Calculated properties

formula; symmetry; case; method; result; experiment
Sr2Pt2Al; Immm; -; r2SCAN; "width of hyperbolic range 0.00 eV; mean interband ε2 from 800 to 2500 nm 29"; -
BaVO3Cl; Pnma; (100) surface, ending in Ba over O; r2SCAN; surface energy 0.5 J/m²; -
BaCdO2; P3_121; -; PBEsol; volume 19 Å³ per atom; BaCdO2 (Pnma): volume = 16.86 Å³/atom (diffraction)
lanthanum orthovanadate; P2_1/c; vanadium antisite on the La site; r2SCAN with HSE06 band edges; "unpaired electrons (charge +3) 1; unpaired electrons (charge +2) 0.00; unpaired electrons (charge +1) 1; unpaired electrons (charge 0) 2; unpaired electrons (charge -1) 3"; -
Ca3BiO6; R-3; -; r2SCAN; bulk modulus 97 GPa; -
NaMnSb; P4/nmm; -; r2SCAN shifted to the HSE06 gap; "calculated onset above band gap 0.41 eV; onset of direct absorption at 10 per μm 2.16 eV; direct absorption at 589 nm 9.4 per μm; efficiency of an ideal solar cell 0.5 μm thick by direct absorption 19.9 %"; -
Mg2FeSbO6; R3; -; Boltzmann equation in r2SCAN+U; "share of the lattice thermal conductivity that is tunnelling between modes at 300 K by the Boltzmann equation in r2SCAN+U 2.00 %; mean width of the phonons, as a share of their frequency, at 300 K by the Boltzmann equation in r2SCAN+U 1.20 %"; -
Sc3SbTe2; Immm; -; r2SCAN+rVV10; "colour CIELAB (L*) 61; colour CIELAB (a*) 1; colour CIELAB (b*) -5; colour CIELAB (C*) 5"; -